When BaAg$_2$P$_2$ [I4/mmm] is calculated with optB88-vdW, the density of states within about 0.2 eV of the Fermi level is 0.348 states/eV per atom.

When PtAu2Zn8 [C2/m] is calculated with r²SCAN, the interband ε2 (3 eV) is 12 and the interband ε2 (5 eV) is 4.1.

We ran r2SCAN + SOC on Y$_3$Pd$_2$Si$_3$ [Cmcm] (remark: The undoped crystal's own electrons and holes change the coefficient by 10 μV/K or more up to 10²¹ per cm³ at 300 K, up to 10²¹ at 600 K and up to 10²¹ at 900 K, and the second set's often at heavier doping and lower temperature too. Those values hang on the overlap, and on giving electrons and holes the same relaxation time. HSE06 gives these bands no gap) and found that its undoped Seebeck coefficient with scattering by density of states (300 K) is -13 μV/K and its undoped Seebeck coefficient with scattering by density of states (600 K) is -13 μV/K.

When Zr$_6$CCl$_{14}$ [Cmce] is calculated with r²SCAN, the volume is 25 Å³ per atom. Experimentally, it has a volume of 24.31 Å³/atom (diffraction).

When MgBe$_2$N$_2$ [P-3m1] is calculated with Boltzmann equation in r2SCAN, the share of the lattice thermal conductivity that is tunnelling between modes at 300 K by the Boltzmann equation in r2SCAN is 0.69 %, the ratio of the best direction's lattice thermal conductivity to the worst's at 300 K by the Boltzmann equation in r2SCAN is 1.72, the lattice thermal conductivity in its worst direction at 300 K by the Boltzmann equation in r2SCAN is 27.34 W/(m K), the mean width of the phonons, as a share of their frequency, in r2SCAN at 300 K is 0.7 % and the mean lattice thermal conductivity in r2SCAN at 300 K is 40.47 W/(m K).

When Pa$_2$GeSbH$_2$ [P-3m1] is calculated with r²SCAN, the mean Bader basin volume (Pa) is 20.8 Å³, the mean Bader basin volume (Ge) is 24.0 Å³, the mean Bader basin volume (Sb) is 30.2 Å³ and the mean Bader basin volume (H) is 6.5 Å³.

When Sr$_3$Pt$_3$Zn$_2$ [Cmcm] is calculated with r²SCAN, the interband ε2 (3 eV) is 9.9 and the interband ε2 (5 eV) is 4.7.

When Sn at infinite dilution in L12 Ni$_3$Cu is calculated with r²SCAN (remark: it replaces Cu; with a chemical potential of 0.0 eV for the replaced atom), the heat of solution from its element is -0.28 eV.

We ran r²SCAN on Eu$_3$VO$_5$(OH)$_3$ [P2$_1$/m] and found that its resistivity times mean free path along worst axis is 374 ×10⁻¹⁶ Ω m² and its spin polarisation of current is 100 %.

We ran r²SCAN on V$_5$Ru$_6$Pt [Immm] and found that its elastic constant (C11) is 389 GPa, its elastic constant (C12) is 245 GPa, its elastic constant (C13) is 190 GPa, its elastic constant (C22) is 355 GPa, its elastic constant (C23) is 226 GPa and its elastic constant (C33) is 402 GPa.

We ran r2SCAN+rVV10 on ordered Sn$_{0.25}$Ge$_{0.75}$Se$_{0.75}$Te$_{0.25}$ [Pm] (under biaxial strain of +1.2% in the (001) plane) and found that its calculated band gap is 0.8 eV.

We ran HSE06 with r2SCAN's spin-orbit shift on a bilayer with WSeS on top of Sb$_2$Te$_3$ and found that its calculated lower sheet's gap is 0.718 eV and its calculated upper sheet's gap is 1.90 eV.

When Ce$_2$FeRu$_3$ [R-3m] is calculated with r2SCAN+rVV10, the density is 10.25 g/cm³, the energy above competing phases is 41 meV/atom, the cohesive energy is 5.88 eV/atom and the states at Fermi level is 0.84 per eV per atom.

When the neutral Ca vacancy (V$_\text{Ca}$) in Ca$_2$PdH$_4$ [I4/mmm] (cell size N$_{atoms}$ = 35) is calculated with r²SCAN, the mean outward shift of the defect site's first shell of neighbours is 0.224 Å and the largest shift of a host atom is 0.357 Å.

We ran r2SCAN+U on Ni3TeO6 [R-3] and found that its magnetic moment is 0.0 μB per atom.

We ran r2SCAN+rVV10 on GeP$_2$ [Pbam] and found that its elastic constant (C44) is 10.8 GPa, its elastic constant (C55) is 40.8 GPa and its elastic constant (C66) is 15.8 GPa.

When Si-site Mg next to Si-site Zr (Mg$_\text{Si}$–Zr$_\text{Si}$) in α-quartz SiO$_2$ is calculated with PBE0 (remark: Mg_Si–Zr_Si(0) has rearranged away from the named sites; the host may rearrange around Mg_Si–Zr_Si(0)), the transition level above valence band (0/-2) is 4.01 eV.

We ran r²SCAN on Ac$_2$Sc$_2$Si$_2$C [I4/mmm] and found that its volume is 24 Å³ per atom.

When Al [Fm-3m] is calculated with r2SCAN+rVV10, the formation energy is 0.0 eV per atom.

We ran r2SCAN+rVV10 on TaMo$_3$Se$_2$S$_6$ [Pmm2] and found that its unscreened plasma energy of free electrons is 1.66 eV, its least unscreened plasma energy over polarisations is 1.04 eV, its lowest plasmon is 22.05 eV, its interband onset is 0.44 eV, its sunlight absorbed by an opaque piece is 66 % and its daylight through a 10 nm film is 40 %.

When the (20-1) surface of Hg2WO4 [C2/c] is calculated with r²SCAN, the surface energy is 0.4 J/m².

When Ni$_5$Cu [P4/mmm] (with the lattice vectors of Ni$_5$Ag) is calculated with GGA-PBEsol, the lowest optical phonon at the zone centre (negative if imaginary) is 97.72 cm⁻¹.

We ran r²SCAN on SrAu$_2$Ga$_2$Sn [P-3m1] and found that its bulk modulus is 60 GPa.

We ran HSE on the (20-1) face of La$_4$Al$_2$O$_9$ [P2$_1$/c] (outermost layer AlO$_2$, subsurface La$_4$O$_5$, from the bulk band edges) and found that its surface ionization energy is 6.0 eV.